Calculated properties

Formula & Space group & System & Functional & Remark & Result & measured \\
\hline
MgZrZn$_2$ & P4/mmm, tetragonal & - & DFT-r2SCAN & metallic, and in good metals electrons carry most of the heat & B/G 1.62; speed of longitudinal sound waves 5.30 km s⁻¹; shear-wave speed c$_s$ 3.09 km s⁻¹; mean sound speed 3.42 km s⁻¹; Debye characteristic temperature 390 K; κ$_{min}$ 0.94 W/m-K & - \\
Ca$_2$TeF$_2$ & I4/mmm, tetragonal & at 300 kelvin & DFT-r2SCAN & - & 3rd-order/2nd-order force ratio in percent for thermal displacements with classical statistics 18; percentage of the inverse lifetime of heat-carrying phonons due to four-phonon collisions 12; percentage contribution of tunneling to thermal conductivity 5 & - \\
C$_6$H$_{12}$N$_2$Te$_4$ & P$\bar{1}$, triclinic & - & rVV10 & - & frequency of the lowest Γ-point optical mode (negative values denote imaginary frequencies) 44.02 cm⁻¹; strong-absorption edge at α = 10 × 10⁴ cm⁻¹ 1.366 eV; R(589 nm) 31.08 %; real refractive index (589 nm) 2.680; k at 589 nm 1.419; real refractive index (193 nm) 1.529 & - \\
Sr$_2$La$_4$As$_3$O$_2$ & I4/mmm, tetragonal & - & r2SCAN+rVV10 & - & average Bader charge of Sr 1.45 e; average Bader charge of La 1.45 e; average Bader charge of As -1.95 e; average Bader charge of O -1.44 e & - \\
Mg$_8$RuAu$_2$ & Immm, orthorhombic & - & DFT-r2SCAN & - & hyperbolic bandwidth 0.00 eV; mean ε2 over 800–2500 nm (interband only, no Drude term) 38 & - \\
BaSnO3 & R-3 & - & DFT-HSE06 & - & mean atomic volume 16 Å³/atom & BaSnO3 (Pm-3m): volume = 13.87 Å³/atom (diffraction) \\
La$_2$W$_2$O$_9$ & P2$_1$/c, monoclinic & - & r2SCAN+U & - & formation energy per atom -3.0 eV/atom & La2W2O9 (P-1): formation enthalpy = -3707 kJ/mol, or -2.955 eV/atom \\
AgZn/β-Ga$_2$O$_3$(001) & - & - & DFT-r2SCAN & - & interface energy 0.95 J/m^2 & - \\